{"compound": "BiPdTe", "space_group": "P63/mmc", "system": "(11-24) surface", "method": "r2SCAN+rVV10", "remark": "perhaps lowered by a distortion", "specific surface energy [J/m^2]": 0.2}
{"compound": "C2H8B2F6LiNO", "space_group": "Cmcm", "method": "r2SCAN+rVV10", "effective mass of holes in the a direction [m_0]": 2.9, "c-axis hole effective mass [m_0]": 4.1}
{"compound": "MgHf₄In₅", "space_group": "P4/mmm, No. 123", "method": "DFT (r2SCAN)", "calculated band gap E_g [eV]": 0.0}
{"compound": "Ge4SeS3", "space_group": "P-1", "system": "(001) surface, ending in 2 Ge over 2 S, from the bulk band edges", "method": "r2SCAN+rVV10", "E_vac − E_CBM [eV]": 3.7}
{"compound": "La₂Rh₄CoNiB₂", "space_group": "I4/mmm, No. 139", "method": "SevenNet-l3i5 (machine-learned potential)", "lowest optical phonon frequency at Γ (imaginary shown as negative) [cm-1]": 32.28}
{"compound": "ScMg₂In₄", "space_group": "Cmmm, No. 65", "method": "DFT (r2SCAN)", "electric field gradient V_zz at Sc [×10²¹ V/m²]": 1.07, "asymmetry parameter η of the Sc EFG tensor": 0.78, "Sc quadrupolar coupling magnitude [MHz]": 5.71, "highest nuclear quadrupole resonance frequency of scandium [MHz]": 1.14, "electric field gradient V_zz at Mg [×10²¹ V/m²]": 0.38, "asymmetry parameter η of the Mg EFG tensor": 0.19}
{"compound": "CuMn₂(PO₄)₂", "space_group": "P1̄, No. 2", "method": "r2SCAN+U", "avg. Bader charge (Cu) [e]": 1.24, "avg. Bader charge (Mn) [e]": 1.61, "avg. Bader charge (P) [e]": 3.87, "avg. Bader charge (O) [e]": -1.52}
{"compound": "LiGaMo₂O₈", "space_group": "P1̄, No. 2", "experiment": "volume = 12.93 Å³/atom (293 K, diffraction)", "method": "DFT (r2SCAN)", "mean atomic volume [A^3/atom]": 13}
{"compound": "SiGe(001) contacted by NbB₂", "method": "r2SCAN with HSE06 band edges", "remark": "this method failed its lab check", "n-type SBH [eV]": 0.73, "p-type SBH [eV]": 0.30}
{"compound": "Ta2Mo3", "space_group": "P4/mmm", "system": "(110) surface, 4.5 Å film", "method": "DFT (r2SCAN)", "remark": "doubtful", "mean density of states in a window of roughly ±0.2 eV centred on E_F [states/eV per atom]": 1.303}
{"compound": "ordered In₀.₅Al₀.₅F₃", "space_group": "R3̄, No. 148", "method": "hybrid DFT (HSE06)", "calculated band gap E_g [eV]": 7.8}
{"compound": "Sc₂Pd₉Sb", "space_group": "P4/mmm, No. 123", "method": "DFT (r2SCAN)", "ρλ along the worst axis [×10⁻¹⁶ Ω m²]": 51.8}
{"compound": "Fm-3m YSb(100) on P63/mmc SrCuAs(10-10)", "method": "r2SCAN+rVV10", "minimum atom–atom distance between film and substrate [Å]": 2.68, "dipole potential step across the interface [eV]": 0.41}
{"compound": "HgZn₃STe₃", "space_group": "P3m1, No. 156", "system": "+1.6% equibiaxial strain in (101̄0)", "method": "DFT-PBEsol", "lowest optical phonon frequency at Γ (imaginary shown as negative) [cm-1]": 23.10}
{"compound": "C₁₄H₂₀MnN₂O₁₄", "space_group": "P1̄, No. 2", "method": "r2SCAN+U+rVV10", "effective electron mass at 5° to the a* axis [m_0]": 6.6}
{"compound": "ZnNb₆S₈", "space_group": "P3̄, No. 147", "method": "DFT (r2SCAN)", "C15 [GPa]": 1.2}
{"compound": "La₂MgMnO₆", "space_group": "R3̄, No. 148", "method": "r2SCAN+U", "electric field gradient V_zz at O [×10²¹ V/m²]": 5.02, "asymmetry parameter η of the O EFG tensor": 0.29, "O quadrupolar coupling magnitude [MHz]": 3.11, "highest nuclear quadrupole resonance frequency of oxygen [MHz]": 0.917}
{"compound": "BaAgP", "space_group": "P63/mmc", "system": "(10-12) surface, ending in AgP over 2 Ba, from the bulk band edges", "method": "hybrid DFT (HSE06)", "surface ionization potential (IP) [eV]": 3.0}
{"compound": "Ag₂CuAsS₄", "space_group": "I4̄, No. 82", "method": "r2SCAN shifted to the HSE06 gap", "calculated onset energy in excess of the band gap E_g [eV]": 0.01, "direct absorption edge (α = 10 μm⁻¹) [eV]": 1.95, "absorption coefficient at 589 nm from direct transitions [per μm]": 17, "maximum theoretical PV efficiency for a 0.5-micrometer-thick absorber (direct absorption only) [%]": 32.8}
{"compound": "Mn(NH₂SO₃)₂·4H₂O", "space_group": "P2₁/c, No. 14", "method": "r2SCAN+U+rVV10", "electron effective mass m_n* (density of states) [m_0]": 0.31, "CB effective density of states at 300 K [per cm³]": 4.4e+18, "separation between the lowest conduction band and the next one of the same spin [eV]": 0.59, "energy separation to the opposite-spin conduction band minimum [eV]": 0.19, "m_h* [m_0]": 9.9, "effective hole mass for density of states calculations [m_0]": 5.2}
{"compound": "TiV2Ir5", "space_group": "Pbam", "method": "DFT (r2SCAN)", "ρλ along the worst axis [×10⁻¹⁶ Ω m²]": 22.6, "degree of spin polarization of the current [%]": -13}
{"compound": "K₃V₅O₁₄ (potassium pentavanadate)", "space_group": "P31m, No. 157", "method": "r2SCAN+rVV10", "formation energy [eV atom⁻¹]": -2.6}
{"compound": "Co₇NiSi₁₆", "space_group": "Fm3̄m, No. 225", "method": "DFT (r2SCAN)", "F_vib(50 K) [meV per atom]": 55, "F_vib(100 K) [meV per atom]": 54, "F_vib(200 K) [meV per atom]": 46, "F_vib(298 K) [meV per atom]": 30, "F_vib(600 K) [meV per atom]": -59, "F_vib(1000 K) [meV per atom]": -234}
{"compound": "C2H8N6NiS2", "space_group": "P21/c", "method": "r2SCAN+rVV10 shifted to the HSE06 gap", "n_∞": 1.89, "high-frequency relative permittivity": 3.59, "optical constant n at 589 nm": 1.94, "optical anisotropy Δn in the long-wavelength limit": 0.265, "optical birefringence at 589 nm": 0.288, "ν_d": 29}
{"compound": "Cu₁₂Au₃Ga", "space_group": "P4/mmm, No. 123", "method": "DFT (r2SCAN)", "real part of the relative permittivity at 633 nm": -12, "imaginary part of the dielectric constant at a wavelength of 633 nm": 7.8}
{"compound": "La₂AgAu₂", "space_group": "P4/mbm, No. 127", "method": "DFT (r2SCAN)", "mean atoms-in-molecules (AIM) basin volume for La [Å^3]": 22.8, "mean atoms-in-molecules (AIM) basin volume for Ag [Å^3]": 28.5, "mean atoms-in-molecules (AIM) basin volume for Au [Å^3]": 28.3}
{"compound": "CuBe₂AlTe₄", "space_group": "I4̄, No. 82", "system": "temperature: 300", "method": "Boltzmann equation in PET-MAD, on a structure that the potential relaxed and DFT didn't", "isotropic average of the lattice thermal conductivity κ_l at 300 K from MLP-based BTE calculations [W m⁻¹ K⁻¹]": 17.30, "κ_ph at 300 K along the most thermally conductive direction, from the BTE using a machine learning potential (MLP) [W m⁻¹ K⁻¹]": 17.90, "lattice thermal conductivity along the least conductive direction at 300 K (BTE, machine-learned potential) [W m⁻¹ K⁻¹]": 16.10, "κ_L,max/κ_L,min at 300 K (MLIP, BTE)": 1.11, "average lattice thermal conductivity without isotope scattering at 300 K from the Boltzmann transport equation with a machine-learned interatomic potential [W m⁻¹ K⁻¹]": 18.19, "MLIP-BTE average phonon linewidth normalized by frequency at 300 K [%]": 0.99}
{"compound": "a-Si-N-O-H (13 at.% N, 9 at.% O and 8 at.% H, balance Si, density 2.172 g/cm³)", "method": "DFT (r2SCAN)", "remark": "a learned potential made the glass", "ε_s": 11.915}
{"compound": "Hf₃ZnAl₂", "space_group": "P4/mmm, No. 123", "method": "hybrid DFT (HSE06)", "mean density of states in a window of roughly ±0.2 eV centred on E_F [states/eV per atom]": 0.671}
{"compound": "Li3NbO4", "space_group": "I-43m", "system": "Nb on Li's site", "method": "hybrid DFT (HSE06)", "transition level ε(1+/0) measured from the VBM [eV]": 4.30, "transition level ε(1+/0) measured down from the CBM [eV]": 1.34, "transition level ε(0/1-) measured from the VBM [eV]": 4.45, "transition level ε(0/1-) measured down from the CBM [eV]": 1.20, "transition level ε(1-/2-) measured from the VBM [eV]": 4.77, "transition level ε(1-/2-) measured down from the CBM [eV]": 0.87}
{"compound": "Pb₃TiSn₂O₉", "space_group": "P3m1, No. 156", "system": "neutral Pb monovacancy (site 1 of 3), 30 atoms per supercell, pure elements as reference", "method": "SevenNet-l3i5 (machine-learned potential)", "formation energy [eV]": 3.9}
{"compound": "Ho3Ru2Ge3", "space_group": "Cmcm", "method": "DFT (r2SCAN)", "electric field gradient V_zz at Ru [×10²¹ V/m²]": -5.91, "asymmetry parameter η of the Ru EFG tensor": 0.53, "Ru quadrupolar coupling magnitude [MHz]": 65.7, "highest nuclear quadrupole resonance frequency of ruthenium [MHz]": 18.8}